First-principles data

Q: What does HSE06 give for HgCdO2 (space group Pnnm)?
A: The theoretical VBM–CBM gap is 2.40 eV.

Task: estimate the PBEsol result for Ti3Ir2CoAl3 (space group P-62m).
Answer: theoretical VBM–CBM gap 0.00 eV

Q: What does HSE06 give for a (100)-oriented tetragonal Sc₂Mn₂CSi₂ surface (space group I4/mmm) (film 5.7 angstroms in thickness)?
A: The theoretical VBM–CBM gap is 0.00 eV.

Task: estimate the G0W0 from HSE06 result for orthorhombic Ba₃Ho₂P₄S₁₆ (space group Pbcn) (based on the r2SCAN crystal structure) (remark: 4f levels left out).
Answer: theoretical VBM–CBM gap 4.36 eV

Q: What does HSE12 give for cubic Zr₆PtIn (space group Pm-3)?
A: The theoretical VBM–CBM gap is 0.00 eV.

Q: What does DD-r²SCANH give for rhombohedral (N₂O)(CF₄)₂(PF₅)₅ (space group R3m)?
A: The theoretical VBM–CBM gap is 11.95 eV.

Q: What does LDA give for a (010)-oriented orthorhombic MgCN₂ surface (space group Pnma) (film 6.5 angstroms in thickness)?
A: The theoretical VBM–CBM gap is 3.85 eV.

Task: estimate the HSE06 result for 3R-CuInO₂.
Answer: theoretical VBM–CBM gap 1.69 eV

Q: What does HSE06 give for rhombohedral CaZnCdSeO₆ (space group R3) (cell parameters taken from CaZnCdTeO₆) (remark: doubtful: a control may not isolate what it is meant to, or may not be quite as described)?
A: The theoretical VBM–CBM gap is 2.94 eV.

Task: estimate the BEEF-vdW result for Mo2PtRh (space group P4/mmm).
Answer: theoretical VBM–CBM gap 0.00 eV

Q: What does HSE06 give for orthorhombic PbO₂ (space group Pnma) (uniaxially strained by +3% along [010]) (remark: doubtful)?
A: The theoretical VBM–CBM gap is 0.32 eV.
In the lab, unstrained PbO2 (β, P42/mnm) shows an optical gap of 1.7 eV.

Task: estimate the r2SCAN result for orthorhombic ZnP₂ (space group Pna2₁).
Answer: theoretical VBM–CBM gap 1.66 eV
In the lab, ZnP2 (P41212) shows a band gap of 2.22 eV (4.2 K, indirect absorption edge).